Computed values

According to r2SCAN+rVV10, ScPaTe4 [C2/m, monoclinic] has an energy above the ground-state hull of 27 meV per atom, a crystal binding energy relative to isolated atoms of 4.64 eV per atom, a mass per unit volume of 6.34 g/cc and an energy of formation including the spin-orbit interaction of -1.145 eV per atom.

At the r2SCAN level, HfGeSe [P4/nmm, tetragonal] shows an unscreened plasma energy ħω_pl of 2.7 eV, a ⟨v_F²⟩^(1/2) of 0.72 ×10⁶ m/s, a logarithmic average phonon frequency ω_log of 19 meV, an Allen–Dynes root-mean-square phonon frequency ω2 of 21 meV, a λ⟨ω²⟩ of 49 meV² and a phonon energy at which the cumulative electron-phonon coupling λ(ω) reaches half its total of 20 meV.

In experiments on Nd2O3 (Ia-3), the volume is 16.97 Å³/atom (diffraction). According to r2SCAN, bixbyite neodymium sesquioxide has a volume of 17.3 Å³/atom.

According to r2SCAN, IrRuCu2Al4 [Cmm2, orthorhombic] has a mass per unit volume of 8.293 g/cc, an average nearest-neighbor distance of 2.544 angstrom, an a-axis length of 5.079 angstrom, a cell length b of 8.091 angstrom, a cell parameter along the c axis of 5.149 angstrom and a mean distance between the ruthenium site and the 14 closest atoms of 2.753 angstrom.

At the r2SCAN level, Sc2CuAgSn2 [P3m1, trigonal] shows a ρλ along the worst axis of 113 ×10⁻¹⁶ Ω m².

At the r2SCAN+rVV10 with HSE06 band edges level, Fe on Zn's site in ZnInAsTe [R3m] (remark: further charges may be stable) shows a ZPL of the conduction-band-to-defect transition (initial charge state +1) of 0.74 eV, a structural relaxation energy after a defect of charge +1 captures an electron of 0.09 eV, a peak emission energy Eem for electron capture at charge +1 (if radiative) of 0.65 eV and a PL band width W(300 K) for electron capture by the +1 state of 0.16 eV.

According to HSE06, an In-on-Cd substitution in Cu2CdGeSe2S2 [C2, monoclinic] has a (+1/0) CTL above the VBM of 1.19 eV and a donor ionization energy (+1/0) of 0.01 eV.

At the PBEsol level, Be2Hg2SeS3 [Pm, monoclinic] shows a harmonic mean of the directional hole effective masses of 0.364 mₑ, a Hill-averaged shear modulus GH of 30.22 GPa, an E_VRH of 79.49 GPa, a Γ-point frequency of the computational cell's topmost phonon branch of 578.2 1/cm, a Hill-averaged Poisson ratio of 0.315 and a speed of sound (longitudinal, polycrystalline) of 4.229 km/s.

According to r2SCAN+D3(BJ), an atomically thin sheet of ScAgP2Se6 [P-31c, trigonal] (2-layer slab) has a conduction band minimum below the vacuum level of 4.04 eV.

At the r2SCAN+rVV10 level, SrAlBi [Pnma, orthorhombic] shows an average Bader volume per Sr atom of 21.1 Å³, an average Bader volume per Al atom of 23.7 Å³ and an average Bader volume per Bi atom of 50.4 Å³.

At the r2SCAN+rVV10 level, KVOBr4 [C2] shows a principal EFG component Vzz at the K site of -0.29 ×10²¹ V/m², an EFG asymmetry parameter η at the K site of 0.63, an unsigned quadrupole coupling constant (QCC) of K of 0.428 MHz, a highest ν_NQR(K) of 0.228 MHz, a principal EFG component Vzz at the V site of -3.65 ×10²¹ V/m² and an EFG asymmetry parameter η at the V site of 0.41.

At the PBEsol level, a Bi-on-S substitution (next to 1 Cd and 3 Mg) in Mg3Cd4S4Se3 [P1, triclinic] (1 out of 8) shows a calculated gap between the highest occupied and lowest unoccupied levels of 0.000 eV.

According to r2SCAN+SOC, an In-on-Ge substitution in LaIr2SnGe [P4/nmm, tetragonal] (1 out of 8) (remark: doubtful: it includes the strain energy of another functional's geometry) has a substitutional energy of 0.81 eV.

At the r2SCAN with HSE06 band edges level, H in an interstitial position in Ga4As3P [P-43m, cubic] shows a (+1/-1) CTL above the VBM of 1.03 eV and a (+1/-1) CTL below the CBM of 0.64 eV.

As measured, CsPb2Br5 (I4/mcm) has a bulk modulus of 11.5 GPa (tetragonal layered, high-pressure diffraction). At the PBEsol, Reuss's bound at 300 K, on the crystal relaxed again in that level, tetragonal CsPb2Br5 shows a bulk modulus B of 9 GPa.

At the r2SCAN+rVV10 level, a (30-1) slab of Mg2Cd2TeSe3 [C2, monoclinic] (terminated by Mg2Cd2TeSe3 over Mg2Cd2TeSe3) shows a scalar surface stress ½ Tr f (positive if tensile) of 0.2 N/m.

At the r2SCAN+rVV10 level, C20H36NiS8 [P-1, triclinic] shows a C45 of 1.7 GPa, a C46 of 0.0 GPa and a C56 of 1.7 GPa.

According to r2SCAN, ZrPtIn2 [Cmcm, orthorhombic] has a bare plasma frequency ωpl of 3.12 eV, a root-mean-square Fermi velocity of 4.96 ×10⁵ m/s, a ρλ of 27.7 ×10⁻¹⁶ Ω m², a smallest intraband plasma frequency of 2.98 eV, a plasma frequency along the direction where it is highest of 3.23 eV and an electrical resistivity times electron mean free path (ρ·λ) for transport along the best axis of 24.8 ×10⁻¹⁶ Ω m².

At the r2SCAN+U level, RbPuNbO6 [C2, monoclinic] shows a volume of 19.2 Å³/atom.

At the r2SCAN+rVV10 level, K3DyBi2Se6 [C2/m, monoclinic] (remark: 4f levels left out) shows an energy above the ground-state hull of 0.0 meV per atom, a mass per unit volume of 5.50 g/cc and an energy of formation including the spin-orbit interaction of -1.259 eV per atom.

According to r2SCAN, NdNiC2 [Amm2, orthorhombic] has an imaginary dielectric function ε2 (interband only) at 0.5 eV of 2.2, an imaginary dielectric function ε2 (interband only) at 0.75 eV of 3.1, an imaginary dielectric function ε2 (interband only) at 1 eV of 5.1, an imaginary dielectric function ε2 (interband only) at 1.25 eV of 7.9, an imaginary dielectric function ε2 (interband only) at 1.5 eV of 15 and an imaginary dielectric function ε2 (interband only) at 2 eV of 12.

According to r2SCAN, RuIrS4 [P21/c] has a formation energy of -0.54 eV per atom.

At the PBEsol level, SrMoO4 [I4/mcm] (remark: doubtful) shows a harmonic mean of the directional hole effective masses of 1.671 mₑ.

At the HSE06 + SOC level, Sr4SbPO [I4mm, tetragonal] shows a thermoelectric power of the undoped crystal at 900 K of -328 μV K⁻¹.